{"formula": "GdRh2", "sg": "Fd-3m", "xc": "r2SCAN meta-GGA", "energy above the ground-state hull [meV/atom]": 0.0, "atomisation energy per atom [eV per atom]": 5.70, "electronic DOS g(E_F) [per eV per atom]": 0.48, "unrenormalized Sommerfeld coefficient γ_0 [mJ/(mol K²)]": 3.39, "density ρ [g/cm3]": 11.33}
{"formula": "amorphous 85.1SiO2·14.9B2O3", "xc": "r2SCAN+rVV10", "remark": "a learned potential made the glass; the cells have voids", "vibrational entropy at 300 K [k_B per atom]": 1.65, "vibrational zero-point energy [meV/atom]": 111}
{"formula": "Ca2Cu2AsP", "sg": "P-6m2, No. 187", "xc": "r2SCAN meta-GGA", "energy above the ground-state hull [meV/atom]": 8, "atomisation energy per atom [eV per atom]": 4.00, "electronic DOS g(E_F) [per eV per atom]": 0.02, "unrenormalized Sommerfeld coefficient γ_0 [mJ/(mol K²)]": 0.30, "density ρ [g/cm3]": 4.54}
{"formula": "K3Ce2ZrS6", "sg": "C2/m, No. 12", "xc": "r2SCAN+rVV10", "energy above the ground-state hull [meV/atom]": 41, "atomisation energy per atom [eV per atom]": 4.97, "electronic DOS g(E_F) [per eV per atom]": 0.29, "unrenormalized Sommerfeld coefficient γ_0 [mJ/(mol K²)]": 8.3, "density ρ [g/cm3]": 3.61}
{"formula": "Mn2Fe3Ge", "sg": "I41/amd, No. 141", "xc": "r2SCAN meta-GGA", "energy above the ground-state hull [meV/atom]": 85, "atomisation energy per atom [eV per atom]": 4.07, "electronic DOS g(E_F) [per eV per atom]": 0.52, "unrenormalized Sommerfeld coefficient γ_0 [mJ/(mol K²)]": 7.32, "density ρ [g/cm3]": 7.84}
{"formula": "MnFeB2", "sg": "Amm2, No. 38", "xc": "r2SCAN meta-GGA", "lattice vibrational entropy at 50 K [J/(mol K)]": 0.8, "lattice vibrational entropy at 100 K [J/(mol K)]": 8.0, "lattice vibrational entropy at 200 K [J/(mol K)]": 32.4, "lattice vibrational entropy at 298 K [J/(mol K)]": 57.2, "lattice vibrational entropy at 600 K [J/(mol K)]": 114.4, "lattice vibrational entropy at 1000 K [J/(mol K)]": 162.0}
{"formula": "Sr2Ag4AuZn3", "sg": "P-4m2, No. 115", "xc": "r2SCAN meta-GGA", "energy above the ground-state hull [meV/atom]": 83, "atomisation energy per atom [eV per atom]": 2.53, "electronic DOS g(E_F) [per eV per atom]": 0.43, "unrenormalized Sommerfeld coefficient γ_0 [mJ/(mol K²)]": 10.1, "density ρ [g/cm3]": 7.51, "spin-orbit-corrected formation energy per atom [eV per atom]": -0.240}
{"formula": "A15 Ti3Ir", "sg": "Pm-3n", "xc": "r2SCAN meta-GGA", "lattice vibrational entropy at 50 K [J/(mol K)]": 14.0, "lattice vibrational entropy at 100 K [J/(mol K)]": 45.2, "lattice vibrational entropy at 200 K [J/(mol K)]": 98.4, "lattice vibrational entropy at 298 K [J/(mol K)]": 134.4, "lattice vibrational entropy at 600 K [J/(mol K)]": 202.0, "lattice vibrational entropy at 1000 K [J/(mol K)]": 252.4}
{"formula": "RuGeSi (001) surface", "sg": "P4/nmm, No. 129", "case": "film thickness 10.7 Å", "xc": "PBEsol+DMFT", "linear specific heat coefficient γ [mJ/(mol K²)]": 2.163}
{"formula": "IrSn4", "sg": "P3121, No. 152", "case": "spin-orbit: if heavy", "xc": "Eliashberg theory (on r2SCAN's linear response, with PBEsol's spin-orbit correction)", "superconducting critical temperature T_c (isotropic Migdal–Eliashberg, r2SCAN, with any spin–orbit coupling correction) [K]": 0.0, "r2SCAN superconducting critical temperature from the anisotropic Eliashberg equations with any spin–orbit coupling (SOC) correction applied [K]": 0.0, "λ_ep (r2SCAN, with any SOC correction)": 0.34, "Allen-Dynes logarithmic average frequency ω_ln (r2SCAN, any SOC correction included) [meV]": 11.5, "γ (r2SCAN, with SOC correction if any) [mJ/(mol K²)]": 4.06, "λ × mean-squared phonon energy [meV²]": 59, "measured": "IrSn4 (I41/acd): Sommerfeld coefficient 5.5 mJ/(mol K²) (below 2.5 K, by specific heat, on a single crystal)"}
{"formula": "HfTiNiSi3", "sg": "Pm, No. 6", "xc": "PBEsol+DMFT", "linear specific heat coefficient γ [mJ/(mol K²)]": 12.372}
{"formula": "K2NaCeF8", "sg": "I-4m2, No. 119", "xc": "r2SCAN meta-GGA", "energy above the ground-state hull [meV/atom]": 78, "atomisation energy per atom [eV per atom]": 4.31, "electronic DOS g(E_F) [per eV per atom]": 0.54, "unrenormalized Sommerfeld coefficient γ_0 [mJ/(mol K²)]": 15.2, "density ρ [g/cm3]": 3.36}
{"formula": "MgPtCuZn", "sg": "I-4m2, No. 119", "xc": "r2SCAN meta-GGA", "energy above the ground-state hull [meV/atom]": 55, "atomisation energy per atom [eV per atom]": 3.65, "electronic DOS g(E_F) [per eV per atom]": 0.32, "unrenormalized Sommerfeld coefficient γ_0 [mJ/(mol K²)]": 3.00, "density ρ [g/cm3]": 10.18, "spin-orbit-corrected formation energy per atom [eV per atom]": -0.446}
{"formula": "LaSc5In4", "sg": "P4/mmm, No. 123", "xc": "r2SCAN meta-GGA", "energy above the ground-state hull [meV/atom]": 111, "atomisation energy per atom [eV per atom]": 3.78, "electronic DOS g(E_F) [per eV per atom]": 0.48, "unrenormalized Sommerfeld coefficient γ_0 [mJ/(mol K²)]": 11.3, "density ρ [g/cm3]": 5.73}
{"formula": "CoPtNiSi3", "sg": "Pmm2, No. 25", "xc": "PBEsol+DMFT", "linear specific heat coefficient γ [mJ/(mol K²)]": 8.742}
{"formula": "strontium monoselenide (SrSe)", "sg": "P63/mmc, No. 194", "xc": "DFT (PBEsol)", "frequency of the lowest Γ-point optical mode (negative values denote imaginary frequencies) [cm^-1]": 79.59, "orientation-averaged linear thermal expansion coefficient α_L(300 K) [ppm/°C]": 14.31, "CTE perpendicular to c at 300 K [ppm/°C]": 14.26, "linear thermal expansion coefficient parallel to the c axis at 300 K [ppm/°C]": 14.39, "Grüneisen γ(300 K)": 1.420, "heat capacity at 300 K under constant pressure [J/(mol K)]": 49.46}
{"formula": "AgIn with 2 of 10 Ag atoms replaced by Cu and 4 of 10 In atoms by Pb", "xc": "r2SCAN meta-GGA", "remark": "it fails the test of stability", "volume change vs. the unreacted elements [%]": -1.84, "energy of formation ΔE_f [eV/atom]": 0.0666, "energy relative to competing phases [eV/atom]": 0.10}
{"formula": "NbMo5Pt2", "sg": "P-4m2", "xc": "PBEsol+DMFT", "linear specific heat coefficient γ [mJ/(mol K²)]": 27.832}
{"formula": "Pb2OF2", "sg": "P42/nmc, No. 137", "xc": "r2SCAN meta-GGA", "lattice vibrational entropy at 50 K [J/(mol K)]": 29.0, "lattice vibrational entropy at 100 K [J/(mol K)]": 71.5, "lattice vibrational entropy at 200 K [J/(mol K)]": 136.0, "lattice vibrational entropy at 298 K [J/(mol K)]": 180.0, "lattice vibrational entropy at 600 K [J/(mol K)]": 263.5, "lattice vibrational entropy at 1000 K [J/(mol K)]": 326.5}
{"formula": "LaCo2Cu", "sg": "R-3m", "xc": "r2SCAN meta-GGA", "energy above the ground-state hull [meV/atom]": 121, "atomisation energy per atom [eV per atom]": 4.29, "electronic DOS g(E_F) [per eV per atom]": 0.75, "unrenormalized Sommerfeld coefficient γ_0 [mJ/(mol K²)]": 7.08, "density ρ [g/cm3]": 7.27}
{"formula": "Hf2ZrPd4Sb4", "sg": "I-42m, No. 121", "xc": "r2SCAN meta-GGA", "lattice vibrational entropy at 50 K [J/(mol K)]": 44, "lattice vibrational entropy at 100 K [J/(mol K)]": 145, "lattice vibrational entropy at 200 K [J/(mol K)]": 302, "lattice vibrational entropy at 298 K [J/(mol K)]": 405, "lattice vibrational entropy at 600 K [J/(mol K)]": 593, "lattice vibrational entropy at 1000 K [J/(mol K)]": 732}
{"formula": "Cr2Mn4Ga3N3", "sg": "C2/c, No. 15", "xc": "r2SCAN meta-GGA", "energy above the ground-state hull [meV/atom]": 60, "atomisation energy per atom [eV per atom]": 4.02, "electronic DOS g(E_F) [per eV per atom]": 0.29, "unrenormalized Sommerfeld coefficient γ_0 [mJ/(mol K²)]": 8.0, "density ρ [g/cm3]": 6.62}
{"formula": "chalcopyrite zinc tin antimonide (ZnSnSb2)", "xc": "r2SCAN+rVV10", "lattice vibrational entropy at 50 K [J/(mol K)]": 28.8, "lattice vibrational entropy at 100 K [J/(mol K)]": 68.8, "lattice vibrational entropy at 200 K [J/(mol K)]": 127.2, "lattice vibrational entropy at 298 K [J/(mol K)]": 164.8, "lattice vibrational entropy at 600 K [J/(mol K)]": 233.2, "lattice vibrational entropy at 1000 K [J/(mol K)]": 283.6}
{"formula": "Mg6Au5As", "sg": "Immm, No. 71", "xc": "r2SCAN meta-GGA", "energy above the ground-state hull [meV/atom]": 80, "atomisation energy per atom [eV per atom]": 3.07, "electronic DOS g(E_F) [per eV per atom]": 0.32, "unrenormalized Sommerfeld coefficient γ_0 [mJ/(mol K²)]": 9.0, "density ρ [g/cm3]": 9.39, "spin-orbit-corrected formation energy per atom [eV per atom]": -0.558}
{"formula": "Na6ZnSn2", "sg": "C2/m, No. 12", "xc": "r2SCAN meta-GGA", "C_V,m at 50 K [J/(mol K)]": 108.0, "C_V,m at 100 K [J/(mol K)]": 176.4, "C_V,m at 200 K [J/(mol K)]": 210.6, "C_V,m at 298 K [J/(mol K)]": 217.8, "C_V,m at 600 K [J/(mol K)]": 223.2, "C_V,m at 1000 K [J/(mol K)]": 224.1}
{"formula": "Zn2GeSiP4", "sg": "I-4, No. 82", "xc": "r2SCAN, quasi-harmonic to first order, at constant pressure, with the electrons' part, if any", "heat capacity at constant pressure at 300 K (r2SCAN) [J/(mol K)]": 172.0}
{"formula": "Pd2AuTe3", "sg": "P-3m1", "xc": "r2SCAN meta-GGA", "energy above the ground-state hull [meV/atom]": 66, "atomisation energy per atom [eV per atom]": 3.30, "electronic DOS g(E_F) [per eV per atom]": 0.37, "unrenormalized Sommerfeld coefficient γ_0 [mJ/(mol K²)]": 5.16, "density ρ [g/cm3]": 9.28, "spin-orbit-corrected formation energy per atom [eV per atom]": -0.212}
{"formula": "SrLa4Au5", "sg": "P4/mmm", "xc": "r2SCAN meta-GGA", "energy above the ground-state hull [meV/atom]": 55, "atomisation energy per atom [eV per atom]": 4.29, "electronic DOS g(E_F) [per eV per atom]": 0.72, "unrenormalized Sommerfeld coefficient γ_0 [mJ/(mol K²)]": 17.0, "density ρ [g/cm3]": 9.97, "spin-orbit-corrected formation energy per atom [eV per atom]": -0.845}
{"formula": "In15Bi", "sg": "P-6m2, No. 187", "xc": "r2SCAN meta-GGA", "atomisation energy per atom [eV per atom]": 2.36, "electronic DOS g(E_F) [per eV per atom]": 0.47, "unrenormalized Sommerfeld coefficient γ_0 [mJ/(mol K²)]": 17.8, "density ρ [g/cm3]": 7.44, "spin-orbit-corrected formation energy per atom [eV per atom]": 0.023}
{"formula": "W55Ta5B40 metallic glass", "xc": "r2SCAN meta-GGA", "remark": "a learned potential made the glass", "electronic DOS g(E_F) [per eV per atom]": 0.39, "γ_bare [×10⁻⁴ k_B/K per atom]": 1.12}
{"formula": "PdCu2Al3", "sg": "P4/mmm", "xc": "r2SCAN meta-GGA", "energy above the ground-state hull [meV/atom]": 28, "atomisation energy per atom [eV per atom]": 4.22, "electronic DOS g(E_F) [per eV per atom]": 0.22, "unrenormalized Sommerfeld coefficient γ_0 [mJ/(mol K²)]": 3.18, "density ρ [g/cm3]": 6.52}
{"formula": "SrNi2(PO4)2", "sg": "P-1, No. 2", "xc": "r2SCAN+U", "lattice vibrational entropy at 50 K [J/(mol K)]": 14, "lattice vibrational entropy at 100 K [J/(mol K)]": 56, "lattice vibrational entropy at 200 K [J/(mol K)]": 148, "lattice vibrational entropy at 298 K [J/(mol K)]": 226, "lattice vibrational entropy at 600 K [J/(mol K)]": 406, "lattice vibrational entropy at 1000 K [J/(mol K)]": 558}